Compound, Symmetry, System, Functional, Remark, Result, experiment
NaZn(BH4)3, P21/c, -, r²SCAN, -, stiffness matrix element C44 2.7 GPa; stiffness matrix element C55 6.6 GPa; stiffness matrix element C66 1.6 GPa; stiffness matrix element C15 0.2 GPa; stiffness matrix element C25 -0.8 GPa; stiffness matrix element C35 -3.9 GPa, -
orthorhombic BiAuO3, "Pbcm, no. 57", -, r²SCAN, without LO-TO splitting, highest phonon wavenumber at q = 0 (without LO–TO splitting) 662 1/cm, -
tetragonal NaSrRu2O8, "I-4, no. 82", -, HSE, -, magnitude of the largest Ru magnetic moment within atomic spheres 0.76 Bohr magnetons; magnitude of the largest O magnetic moment within atomic spheres 0.15 Bohr magnetons, -
monoclinic CaVP4O12, "C2/c, no. 15", -, r2SCAN+U, -, convex hull distance ΔE_hull 10 meV per atom; theoretical density 2.85 g/cm3, -
cubic Co5Al3, "Im-3m, no. 229", -, PBEsol+DMFT, -, maximum long-time d-shell magnetic moment in the paramagnetic phase 1.533 Bohr magnetons; highest instantaneous on-site magnetic moment of the d electrons 1.838 Bohr magnetons; m*/m_band 4.399, -
hexagonal Cs3Cr2Cl9, "P6_3/mmc, no. 194", -, r2SCAN+U+rVV10, -, mean Bader basin volume V_Bader of Cs 35.5 Å³; mean Bader basin volume V_Bader of Cr 9.1 Å³; mean Bader basin volume V_Bader of Cl 29.6 Å³, -
triclinic CuAgIn2Se2Te2, "P1, no. 1", strained +0.75% in shear between [010] and [100], MACE-MPA-0 (machine-learned potential), -, minimum optical phonon frequency ω_min at the Γ point (imaginary modes negative) 39.92 1/cm, -
Ba2Au4Ge3Si, P-4m2, -, r²SCAN, -, (ρλ)_max (worst transport axis) 33.5 ×10⁻¹⁶ Ω m², -
SrSiTeO6, P312, -, r²SCAN, -, high-frequency dielectric constant ε∞ (r2SCAN) 3.13, -
Immm LiC(101) on Fm-3m CaO(100), -, -, r2SCAN+rVV10 with HSE06 band edges, -, barrier height for holes going from LiC to CaO -0.70 eV; barrier height for electrons going from CaO to LiC -1.37 eV, -
calcium carbonate-IIIb, -, -, r²SCAN, -, averaged Ca self-IFC 125 N/m; averaged C self-IFC 907 N/m; averaged O self-IFC 392 N/m, -
amorphous 43.8ZnO·31.2GeO2·20.8WO3·4.2In2O3, -, -, r2SCAN+rVV10, a learned potential made the glass; this method failed its lab check; its conductivities tend to be low, κAF(100 K) 0.368 W m-1 K-1; κAF(150 K) 0.467 W m-1 K-1; κAF(200 K) 0.529 W m-1 K-1; κAF(250 K) 0.572 W m-1 K-1; κAF(400 K) 0.642 W m-1 K-1; κAF(500 K) 0.666 W m-1 K-1, -
monoclinic RbSb3Se5, "P2_1/c, no. 14", -, r2SCAN+rVV10, -, E_form -0.5 eV/atom, -
orthorhombic Ti3Si4, "Cmcm, no. 63", -, r²SCAN, -, real part of the dielectric function at 633 nm 2.7; imaginary relative permittivity (2nk) at 633 nm 23, -
orthorhombic Gd3FeO6, "Cmc2_1, no. 36", calculated at 600 K, r2SCAN+U, -, lattice thermal conductivity along the a axis within a single 100 nm grain 1.9 W m-1 K-1; lattice thermal conductivity along the b axis within a single 100 nm grain 1.7 W m-1 K-1; phonon thermal conductivity in the c direction inside one 100 nm grain 2.4 W m-1 K-1, -
hexagonal PdAl6Si2, "P-62m, no. 189", -, r²SCAN, -, Pd-4d N(EF) per eV per Pd atom 0.11; Al-3p N(EF) per eV per Al atom 0.17; Si-3p N(EF) per eV per Si atom 0.11, -
orthorhombic lithium peroxide, "Cmce, no. 64", -, r²SCAN, -, reciprocal of the direction-averaged inverse hole effective mass 1.877 m_0, -
hexagonal YRhCu, "P-6m2, no. 187", -, r²SCAN, -, occupation n_4d per Y atom 1.9; normalized first moment of the occupied Y 4d projected density of states about EF -2.63 eV; occupation n_4d per Rh atom 8.6; normalized first moment of the occupied Rh 4d projected density of states about EF -2.28 eV; occupation n_3d per Cu atom 9.7; normalized first moment of the occupied Cu 3d projected density of states about EF -3.15 eV, -
1T-HfS2, P-3m1, +3.6% uniaxial strain along [1-100], r2SCAN+D3(BJ), -, "minimum optical phonon frequency ω_min at the Γ point (imaginary modes negative) 145.3 1/cm; direction-averaged lattice contribution to the thermal conductivity at 300 K 11.99 W m-1 K-1; κL (⊥ c, 300 K) 16.51 W m-1 K-1; lattice thermal conductivity in the c direction at 300 K 2.971 W m-1 K-1; Tr(κL)/3 at 300 K with zero isotopic mass variance 12.07 W m-1 K-1", -
monoclinic TaWTe4, "Cm, no. 8", -, r2SCAN+rVV10, -, density of states at the Fermi level with spin-orbit coupling 0.37 per eV per atom, -
NiRh3In4, I4/mmm, -, r²SCAN, -, g(EF) 0.53 per eV per atom, -
Ba2SbSe3, Immm, -, r2SCAN+rVV10, -, Ba-5d N(EF) per eV per Ba atom 0.034; Sb-5s N(EF) per eV per Sb atom 0.10; Sb-5p N(EF) per eV per Sb atom 0.39; Se-4p N(EF) per eV per Se atom 0.13, -
rhombohedral Ni3C(01-12) on chalcopyrite-type CuPN2(100), -, -, r2SCAN+rVV10 with HSE06 band edges, this method failed a lab check: a barrier's change between two metals on one substrate, n-type Schottky barrier height 2.13 eV; p-type Schottky barrier height 1.16 eV, -
hexagonal AlTi2V2N3, "P6_3/mmc, no. 194", -, r²SCAN, -, net magnetic moment μ 0.0 Bohr magnetons per atom, -
tetragonal EuNiGe3, "I4mm, no. 107", -, SevenNet-l3i5 (machine-learned potential), -, E_form -0.5 eV/atom, -
orthorhombic Zn2GaO2N, "Cmc2_1, no. 36", zinc vacancy, HSE, further charges may be stable, E(−/2−) - E_VBM 2.37 eV; E_CBM - E(−/2−) 0.27 eV, -
trigonal ZrTiVN3, "P3m1, no. 156", "biaxial ε∥ = +2.4%, (0001) plane", LDA, -, average DOS within approximately ±0.2 eV of the Fermi level 0.551 states/eV per atom, -
orthorhombic HoCoC2, "Amm2, no. 38", -, r²SCAN, -, ħω_p 2.2 eV; root-mean-square Fermi velocity 0.25 ×10⁶ m/s; electron–phonon coupling-weighted log-average phonon energy ħω_log 32 meV; Allen–Dynes root-mean-square phonon frequency ω2 47 meV; EPC constant λ × second moment of the phonon energy ⟨ω²⟩ 580 meV²; λ-weighted median phonon energy 31 meV, -
rhombohedral Li3Au3In2, "R3m, no. 160", -, r²SCAN, -, density of states at the Fermi level with spin-orbit coupling 0.27 per eV per atom, -
monoclinic K2LiTiBr6, "P2_1/c, no. 14", -, r2SCAN+U+rVV10, -, Ti atomic magnetic moment μ(Ti) 0.89 Bohr magnetons, -
Bi2O2Se, I4/mmm, +1.5% shear strain between [001] and [100], vdW-DF2, doubtful: the gap is so narrow that the bands may be inverted, reciprocal of the direction-averaged inverse hole effective mass 0.548 m_0, "unstrained Bi2O2Se (I4/mmm): hole mass = 0.3 m_e (single crystal, transverse, ARPES)"
GeV2O6, P42/mnm, -, r2SCAN+U, -, theoretical density 5.18 g/cm3; E_compound − E_competing phases 2 meV per atom, -